GGA-PBEsol run on BaBiO3 [R3] (remark: without LO-TO splitting) finished: highest zone-center phonon = 536 cm⁻¹; vs experiment: BaBiO3 (monoclinic distorted perovskite, C2/m): highest zone-centre phonon = 570 cm⁻¹ (Raman scattering)
SevenNet-0 (machine-learned potential) run on Ta4VFe [C2/m] (remark: without LO-TO splitting) finished: highest zone-center phonon = 196 cm⁻¹
GGA-PBEsol run on Ba2MgInZn2Ga4 [C222], -0.5% biaxial strain in the (001) plane (remark: without LO-TO splitting) finished: highest zone-center phonon = 245 cm⁻¹
HSE run on Dy2(SeO4)3 [Pbcn] (remark: without LO-TO splitting) finished: highest zone-center phonon = 1040 cm⁻¹
HISS+SOC run on Rb2PbCl6 [P-3m1], on the lattice of Cs2PbCl6 (remark: without LO-TO splitting) finished: highest zone-center phonon = 292 cm⁻¹
r²SCAN+D3(BJ) run on TiSn2S5Se [P3m1] (remark: without LO-TO splitting) finished: highest zone-center phonon = 373 cm⁻¹
GGA-PBEsol run on Cd3SnS4 [I-42m], on the lattice of Cd3SnSe4 (remark: without LO-TO splitting) finished: highest zone-center phonon = 229 cm⁻¹
r²SCAN run on B5N2As3 [Imm2] (remark: without LO-TO splitting) finished: highest zone-center phonon = 952 cm⁻¹
r²SCAN run on YRu4Sn6 [I-42m] (remark: without LO-TO splitting) finished: highest zone-center phonon = 260 cm⁻¹
r²SCAN run on Er2(SeO3)3 [P-1] (remark: without LO-TO splitting) finished: highest zone-center phonon = 903 cm⁻¹
HSE run on La6C2SnSb [Fm-3m] (remark: without LO-TO splitting) finished: highest zone-center phonon = 369 cm⁻¹
HSE run on SrCaO2 [P4/mmm] (remark: without LO-TO splitting) finished: highest zone-center phonon = 386 cm⁻¹
LDA run on ZnHg3Te4 [R3m] (remark: without LO-TO splitting) finished: highest zone-center phonon = 187 cm⁻¹
GGA-PBEsol run on Ti2Pt3Zn [C2/m] (remark: without LO-TO splitting) finished: highest zone-center phonon = 278 cm⁻¹
r²SCAN+U run on Sr3ZnNiO6 [R-3c] (remark: without LO-TO splitting) finished: highest zone-center phonon = 599 cm⁻¹
r²SCAN run on CaZn11 [I41/amd] (remark: without LO-TO splitting) finished: highest zone-center phonon = 232 cm⁻¹
PET-OMat-S (machine-learned potential) run on Ru7IrNi2 [P3m1] (remark: without LO-TO splitting) finished: highest zone-center phonon = 263 cm⁻¹
r²SCAN run on Mg2Zn3Se4Te [R3m] (remark: without LO-TO splitting) finished: highest zone-center phonon = 339 cm⁻¹
GGA-PBEsol run on LiSrAs [P63/mmc] (remark: without LO-TO splitting) finished: highest zone-center phonon = 392 cm⁻¹
MACE-MPA-0 (machine-learned potential) run on Hf3Ta4N7 [C2/m] (remark: without LO-TO splitting) finished: highest zone-center phonon = 574 cm⁻¹
PET-OMAD-S (machine-learned potential) run on Mg10N4SeS3 [P1] (remark: without LO-TO splitting) finished: highest zone-center phonon = 549 cm⁻¹
HSE run on Ag2Cu2TiTe4 [I-42m] (remark: without LO-TO splitting) finished: highest zone-center phonon = 277 cm⁻¹
HSE run on Mg3Zn4Si2 [P-62m] (remark: without LO-TO splitting) finished: highest zone-center phonon = 298 cm⁻¹
r²SCAN run on Na3Eu(CO3)3 [Ama2] (remark: without LO-TO splitting) finished: highest zone-center phonon = 1553 cm⁻¹